- monoclinic C₈H₃NOS₂ [P2₁/c]: r2SCAN+rVV10 carbon 2p occupation number per atom 2.6, barycentre of the filled part of the C 2p band referenced to the valence band edge Ev -5.39 eV, hydrogen 1s occupation number per atom 0.7, barycentre of the filled part of the H 1s band referenced to the valence band edge Ev -6.08 eV, oxygen 2p occupation number per atom 4.5, barycentre of the filled part of the O 2p band referenced to the valence band edge Ev -4.18 eV
- tetragonal FeIrPt₆ [I4/mmm]: PBEsol (remark: without LO-TO splitting) highest phonon wavenumber at q = 0 (without LO–TO splitting) 224 cm-1
- a-Ge₃₅Se₆₅ (at.%): r2SCAN+rVV10 (remark: a learned potential made the glass) harmonic specific heat at 500 K 0.318 J/(g K), harmonic specific heat at 600 K 0.320 J/(g K)
- (1 1 0)-oriented cubic YCu₄Au surface [F4̄3m], top layer half a layer of Cu, then YCu₂Au: r2SCAN Δz of surface Cu (positive away from the slab center) -0.17 angstrom
- hexagonal La2O3 [P-3m1], N on O's site next to Zr on La's site: PBE0 ε(+3/0) − Ev 2.45 eV, ε(0/-2) − Ev 5.32 eV
- tetragonal Hf₄CoCu [P4/mmm]: r2SCAN + SOC MAE per unit volume -1.43 MJ/m³, magnetic anisotropy ΔE -0.97 meV per magnetic atom, spin magnetization 0.13 T
- monoclinic Sc₂V₃Si₄ [P2₁/c]: r2SCAN (remark: metallic, and in good metals electrons carry most of the heat) K/μ 1.26, speed of sound (longitudinal) 8.04 km/s, transverse acoustic velocity 5.00 km/s, average acoustic velocity 5.51 km/s, ΘD 667 K, minimum lattice contribution to the thermal conductivity 1.7 W/mK
- hexagonal ScTe [P6₃/mmc]: HSE06 DOS near EF (about ±0.2 eV) 0.426 states/eV per atom
- rhombohedral GaAlO₃ [R32]: GW (G₀W₀@r2SCAN) calculated VBM–CBM gap 7.1 eV; vs lab value: GaAlO3 (alloy, R-3c): band gap = 6.45 eV (film, XPS energy-loss onset)
- rhombohedral Cs₃MnZr₇Cl₂₀ [R3̄c]: r2SCAN+rVV10 electron effective mass along [001] 40 m_e
- orthorhombic RbGdBeTe₃ [Cmcm]: r2SCAN+rVV10 shifted to the HSE06 gap refractive index na at 589 nm 3.13, refractive index for 589 nm light polarised parallel to the b-axis 2.59, refractive index at 589 nm for light polarized along c 2.86
- MgCo2Ga [P4/mmm]: r2SCAN EFG Vzz (Mg) -0.92 ×10²¹ V/m², η of the EFG at Mg 0.00, Mg quadrupolar coupling constant CQ (absolute value) 4.45 MHz, highest ν_NQR(Mg) 1.33 MHz, EFG Vzz (Co) 1.46 ×10²¹ V/m², η of the EFG at Co 0.38
- cubic NbFe₄Al [F4̄3m]: r2SCAN ε″ (interband, 0.5 eV) 64, ε″ (interband, 0.75 eV) 60, ε″ (interband, 1 eV) 40, ε″ (interband, 1.25 eV) 40, ε″ (interband, 1.5 eV) 34, ε″ (interband, 2 eV) 22
- monoclinic NiZr₆N₃ [P2₁/m]: r2SCAN mean Bader basin volume V_Bader of Ni 22.6 Å^3, mean Bader basin volume V_Bader of Zr 15.8 Å^3, mean Bader basin volume V_Bader of N 12.4 Å^3
- monoclinic C₁₆H₁₄Cl₂Cu₂N₂O₂ [P2₁/c]: HSE06 calculated VBM–CBM gap 2.8 eV
- orthorhombic Ge₂SnSSe₂ [Imm2]: PET-OMat-S (machine-learned potential) formation energy from the elements -0.3 eV/atom
- rhombohedral Sr₃LaTa₃O₁₂ [R3m], electron transport: HSE06 + SOC (PF/τ)_max (300 K, abs(S) ≥ 100 μV/K) 8.9 ×10¹⁰ W/(m K² s)
- cubic YIr₂ (110) on cubic YNiBi (110): r2SCAN+rVV10 minimum distance across the interface d_min 2.32 angstrom, interfacial dipole 0.74 eV
- La6Al2GeS14 [P3]: r2SCAN C15 2.1 GPa
- monoclinic TiTa₂Te₆ [C2/m]: HSE06 max. abs. magnetic moment per Ta atom (within atomic spheres) 0.42 μB, max. abs. magnetic moment per Ti atom (within atomic spheres) 0.14 μB
- monoclinic BaSF [C2/m], 300 K: r2SCAN wavenumber below which vibrational modes carry 50% of the heat current 49 cm-1, wavenumber below which vibrational modes carry 90% of the heat current 143 cm-1
- tetragonal Cs₄KCr₃Cl₁₂ [I4/mmm]: r2SCAN+U+rVV10 basal-plane hole effective mass 0.34 m_e, hole mass parallel to the c-axis 2.2 m_e
- triclinic RbWF₆ [P1̄]: r2SCAN+U shifted to the HSE06 gap RI (long-wavelength limit) 1.56, optical dielectric constant 2.44, refractive index at 589 nm 1.59, long-wavelength birefringence 0.023, birefringence at 589 nm 0.021, E_onset (direct absorption, α = 1/μm) 6.01 eV
- orthorhombic ZnSnAsP [I2₁2₁2₁], (1+1) SL: PBEsol formation energy from the elements -0.2 eV/atom
- YAuGa5 [P4/mmm]: r2SCAN mean Bader basin volume V_Bader of Y 15.2 Å^3, mean Bader basin volume V_Bader of Au 23.6 Å^3, mean Bader basin volume V_Bader of Ga 19.2 Å^3
- Zr3InN [Pm-3m], -1% uniaxial strain along [001]: r2SCAN axial stress under uniaxial loading (tensile positive) 1.211 GPa
- orthorhombic CaMg₂Rh [Pnma]: r2SCAN volume-normalised absorption cross-section of a small spherical particle in water over 400–700 nm 25 μm²/μm³, volume-normalised absorption cross-section of a small spherical particle in water over 700–1350 nm 5.8 μm²/μm³
- Ca2Hf7O16 [R-3], Cl on O's site, site 18f at 0.01 0.29 0.96, in the growth that favours it most: r2SCAN with HSE06 band edges defect formation enthalpy with the Fermi energy at midgap 0.79 eV
- orthorhombic Y₃Cu₆Sn₅ [Immm]: r2SCAN volume per atom 19 Å³/atom
- orthorhombic SrCoIn [Pnma]: OFR2 volume per atom 22 Å³/atom
- rhombohedral RbErS₂ [R3̄m], uniaxial strain ∥ [11̄00]: -1%: SevenNet-0 (machine-learned potential) volume per atom 27 Å³/atom; vs lab value: unstrained RbErS2 (R-3m): volume = 26.67 Å³/atom (293 K, diffraction)
- tetragonal Lu₂GeMoO₈ [I4̄]: PBEsol (remark: without LO-TO splitting) highest phonon wavenumber at q = 0 (without LO–TO splitting) 848 cm-1